{"compound": "ErPdSb", "space_group": "F4̄3m, No. 216", "method": "DFT (LDA)", "remark": "4f levels left out", "theoretical band gap [eV]": 0.24, "experiment": "band gap = 0.28 eV (polycrystal, Arrhenius slope of high-temperature resistivity)"}
{"compound": "L12 TiZn₃", "method": "DFT (r2SCAN)", "rms displacement along one axis at 298 K (Ti) [Å]": 0.072, "rms displacement along one axis at 298 K (Zn) [Å]": 0.088}
{"compound": "SnGe3Se4", "space_group": "Pmn21", "method": "r2SCAN + spin-orbit coupling", "valence spin splitting [meV]": 7, "conduction spin splitting [meV]": 7}
{"compound": "La₂PtGa", "space_group": "Amm2, No. 38", "method": "DFT (r2SCAN)", "density [g/cm³]": 8.50, "energy above competing phases [meV/atom]": 60, "cohesive energy [eV/atom]": 5.02, "states at Fermi level [per eV per atom]": 1.05}
{"compound": "Y₂RuGa₄Ge₂", "space_group": "I4/mmm, No. 139", "method": "DFT (r2SCAN)", "elastic constant (C11) [GPa]": 154, "elastic constant (C12) [GPa]": 41.2, "elastic constant (C13) [GPa]": 63.7, "elastic constant (C33) [GPa]": 168, "elastic constant (C44) [GPa]": 47.3, "elastic constant (C66) [GPa]": 46.9}
{"compound": "BaLa₂PtO₅", "space_group": "P4/mbm, No. 127", "method": "DFT (r2SCAN)", "shear modulus [GPa]": 50, "Young's modulus [GPa]": 133}
{"compound": "Cu2AlBS4", "space_group": "I-4", "system": "Si on Al's site", "method": "hybrid DFT (HSE06)", "transition level above valence band (+1/-1) [eV]": 2.25, "transition level below conduction band (+1/-1) [eV]": 0.75}
{"compound": "ScFe₂BP", "space_group": "I4mm, No. 107", "method": "DFT (r2SCAN)", "remark": "metallic, and in good metals electrons carry most of the heat", "bulk over shear modulus": 1.56, "longitudinal sound speed [km/s]": 7.16, "transverse sound speed [km/s]": 4.21, "mean sound speed [km/s]": 4.67, "Debye temperature [K]": 606, "minimum lattice thermal conductivity [W/(m K)]": 1.7}
{"compound": "SO₂Cl₂ (sulfuryl chloride)", "space_group": "Fdd2, No. 43", "method": "r2SCAN+rVV10", "quadrupole coupling size (Cl) [MHz]": 74.9, "highest NQR line (Cl) [MHz]": 37.5, "field gradient Vzz (O) [×10²¹ V/m²]": 11.8, "field gradient's asymmetry (O)": 0.14, "quadrupole coupling size (O) [MHz]": 7.31, "highest NQR line (O) [MHz]": 2.18}
{"compound": "Y2MgGe2", "space_group": "P4/mbm", "system": "(100) surface", "method": "DFT (r2SCAN)", "work function [eV]": 3.85}
{"compound": "La₂PdGa₇", "space_group": "P4̄m2, No. 115", "method": "DFT (r2SCAN)", "colour CIELAB (L*)": 83, "colour CIELAB (a*)": 1, "colour CIELAB (b*)": 3, "colour CIELAB (C*)": 3}
{"compound": "Au₂CdSnS₃Se", "space_group": "Cm, No. 8", "system": "at the lattice parameters of Ag₂CdSnS₃Se", "method": "DFT (r2SCAN)", "lowest optical phonon at the zone centre (negative if imaginary) [cm⁻¹]": 17.32}